{"compound": "rhombohedral ordered Hg0.5Zn0.5Te", "space_group": "R3m, No. 160", "method": "r2SCAN+rVV10 shifted to the HSE06 gap", "computed absorption onset relative to the band gap [eV]": 0.05, "energy at which direct absorption first reaches 10 per micrometre [eV]": 2.23, "coefficient of direct absorption for 589 nm light [per μm]": 8.4, "ideal PCE at 0.5 μm absorber thickness (direct transitions only) [%]": 25.9}
{"compound": "hexagonal GaTi2", "space_group": "P63/mmc, No. 194", "method": "revPBE+D3", "Ti spin moment [μB]": 0.00}
{"compound": "ZnAsSe2S", "space_group": "P-1", "method": "DFT (LDA)", "electron band mass [m_e]": 0.15}
{"compound": "Sr4F9", "space_group": "I4/mmm", "method": "DFT (r2SCAN)", "d_NN(Sr–F) [Å]": 2.51, "d_NN(F–F) [Å]": 2.59}
{"compound": "monoclinic Ag2HgSTe3Zr", "space_group": "Cm, No. 8", "method": "DFT (LDA)", "remark": "doubtful: it includes the strain energy of another functional's geometry", "ΔE_f [eV atom⁻¹]": -0.3}
{"compound": "tetragonal Ca2CuP3Pt7", "space_group": "I-4m2, No. 119", "system": "Vac_Ca× center, simulation box of 26 atoms", "method": "r2SCAN+SOC", "D(E) averaged from about 0.4 eV below to about 0.4 eV above E_F [states/eV per atom]": 0.467}
{"compound": "monoclinic Cs3SnTe3", "space_group": "C2/c, No. 15", "method": "r2SCAN+rVV10", "electron effective mass along an axis tilted 24 degrees from [101] [m_e]": 0.45, "electron effective mass along an axis tilted 5 degrees from [10−1] [m_e]": 1.0, "m_e*[010] [m_e]": 1.9}
{"compound": "hexagonal Sc3Zr", "space_group": "P63/mmc, No. 194", "method": "DFT (r2SCAN)", "electron occupation of the 3d subshell per scandium atom": 1.8, "barycentre of the filled part of the Sc 3d band referenced to the Fermi energy [eV]": -0.94, "electron occupation of the 4d subshell per zirconium atom": 3.3, "barycentre of the filled part of the Zr 4d band referenced to the Fermi energy [eV]": -1.05}
{"compound": "Cr3B4", "space_group": "Immm", "method": "DFT (r2SCAN)", "volume V at room temperature [Å³/atom]": 8.30, "mass density at room temperature [g cm⁻³]": 5.70, "static-lattice bulk modulus [GPa]": 204, "incompressibility at 0 K [GPa]": 202, "lab value": "volume 8.20 Å³/atom (diffraction), density 5.76 g/cm³ (orthorhombic)"}
{"compound": "orthorhombic HfMgS5Sr2", "space_group": "Cmc21, No. 36", "method": "DFT (r2SCAN)", "remark": "signs depend on the cell's orientation", "piezoelectric charge constant (d15) [pC/N]": 13.4, "piezoelectric charge constant (d24) [pC/N]": 5.1, "piezoelectric charge constant (d31) [pC/N]": -2.4, "piezoelectric charge constant (d32) [pC/N]": 0.2, "piezoelectric charge constant (d33) [pC/N]": 16.5}
{"compound": "Ca2RuAgN", "space_group": "P4/mmm", "method": "DFT (r2SCAN)", "magnitude of C_Q(N) [MHz]": 2.67, "position of the highest-frequency peak in the nitrogen NQR spectrum [MHz]": 2.00}
{"compound": "monoclinic Al2Si4Ta3", "space_group": "C2, No. 5", "method": "DFT (r2SCAN)", "small-sphere absorption in water over the 400–700 nm range [μm²/μm³]": 9.6, "small-sphere absorption in water over the 700–1350 nm range [μm²/μm³]": 5.0}
{"compound": "monoclinic CoLaMnO6Sr", "space_group": "Cm, No. 8", "method": "r2SCAN+U", "energy above the convex hull [meV per atom]": 0.0, "D_calc [g cm⁻³]": 6.32}
{"compound": "orthorhombic EuMnOSe", "space_group": "Cmc21, No. 36", "method": "hybrid DFT (HSE06)", "computed energy band gap [eV]": 1.9}
{"compound": "monoclinic Ca3NiSi3", "space_group": "C2/m, No. 12", "method": "DFT (r2SCAN)", "elastic tensor component C44 [GPa]": 35.9, "elastic tensor component C55 [GPa]": 40.3, "elastic tensor component C66 [GPa]": 32.0, "elastic tensor component C15 [GPa]": -16.5, "elastic tensor component C25 [GPa]": 10.4, "elastic tensor component C35 [GPa]": -12.1}
{"compound": "LaScC", "space_group": "Pmmn", "method": "r2SCAN+rVV10", "d_NN(Sc–C) [Å]": 2.32, "d_NN(La–C) [Å]": 2.54}
{"compound": "tetragonal AgIn5Se8", "space_group": "P-42m, No. 111", "system": "n-type conduction", "method": "HSE06+SOC", "Seebeck coefficient α for a doping density of 1e+18/cm³ at 600 K [μV/K]": -340, "Seebeck coefficient α for a doping density of 1e+19/cm³ at 600 K [μV/K]": -160, "Seebeck coefficient α for a doping density of 1e+20/cm³ at 600 K [μV/K]": -51}
{"compound": "tetragonal Ba2HfNbO6", "space_group": "I4/mmm, No. 139", "system": "F_O center, 1 out of 18", "method": "SevenNet-0 (machine-learned potential)", "substitution energy E_sub [eV]": 0.7}
{"compound": "orthorhombic Au2LaY", "space_group": "Amm2, No. 38", "method": "DFT (r2SCAN)", "ΔE_f [eV atom⁻¹]": -0.9}
{"compound": "tetragonal Ag3CuMg4", "space_group": "P4/mmm, No. 123", "method": "DFT (r2SCAN)", "copper electric field gradient (V_zz) [×10²¹ V/m²]": 0.00}
{"compound": "orthorhombic O4Pr2SiTe", "method": "DFT (r2SCAN)", "m*_DOS (electrons) [m_e]": 1.5, "300 K effective density of conduction-band states N_C [cm⁻³]": 4.5e+19, "spacing of the two lowest CBs [eV]": 0.01, "hole effective mass [m_e]": 1.1, "m_h* (DOS) [m_e]": 2.5, "effective density of states at the valence band edge at room temperature [cm⁻³]": 9.8e+19}
{"compound": "K2Co(HPO3)2·2H2O", "space_group": "C2/m", "system": "(20-1) surface, ending in K over O, from the bulk band edges", "method": "r2SCAN+U", "surface ionisation energy [eV]": 3.9}
{"compound": "monoclinic Co2Ga3Sc2", "space_group": "C2/m, No. 12", "method": "DFT (r2SCAN)", "elastic tensor component C11 [GPa]": 160, "elastic tensor component C12 [GPa]": 84.9, "elastic tensor component C13 [GPa]": 74.9, "elastic tensor component C22 [GPa]": 187, "elastic tensor component C23 [GPa]": 89.1, "elastic tensor component C33 [GPa]": 178}
{"compound": "orthorhombic Sb2Sc", "space_group": "Pnma, No. 62", "method": "DFT (r2SCAN)", "average volume per atom [Å³/atom]": 25}
{"compound": "Y4Mg", "space_group": "I4/mmm", "method": "DFT (r2SCAN)", "remark": "metallic, and in good metals electrons carry most of the heat", "Pugh's ductility index (B/G)": 1.68, "longitudinal sound velocity [km s⁻¹]": 4.24, "transverse sound velocity [km s⁻¹]": 2.44, "mean sound speed [km s⁻¹]": 2.71, "Debye characteristic temperature [K]": 257, "minimal lattice thermal conductivity (k_min) [W/m·K]": 0.51}
{"compound": "Ti2NiZn5", "space_group": "I4/mmm", "system": "neutral Ti-on-Zn antisite (next to 4 Ni and 8 Zn), 32-atom cell, from the pure elements", "method": "DFT-PBEsol", "formation enthalpy [eV]": 0.0}
{"compound": "monoclinic Li3Mn2S6U", "space_group": "C2/m, No. 12", "method": "DFT (r2SCAN)", "computed energy band gap [eV]": 1.1}
{"compound": "trigonal Au12C25V36", "space_group": "P31m, No. 157", "method": "DFT (r2SCAN)", "average volume per atom [Å³/atom]": 11}
{"compound": "orthorhombic KCuO2 (010) on cubic NaBr (100)", "method": "r2SCAN+rVV10", "work of separation per unit area [J/m2]": 0.171, "shortest distance across the interface [Å]": 3.21, "interface dipole barrier [eV]": -0.548}
{"compound": "tetragonal MnRuSi2Y", "space_group": "I-4m2, No. 119", "method": "DFT (r2SCAN)", "site-projected magnetic moment of Y [μB]": -0.08, "site-projected magnetic moment of Mn [μB]": 2.99, "site-projected magnetic moment of Si [μB]": -0.06}
{"compound": "Nb6NiAl2", "space_group": "P-62m", "method": "DFT (r2SCAN)", "ΔE_f [eV atom⁻¹]": -0.2}
{"compound": "monoclinic CIn3N3Si", "space_group": "Pm, No. 6", "method": "SCAN+rVV10", "average volume per atom [Å³/atom]": 14}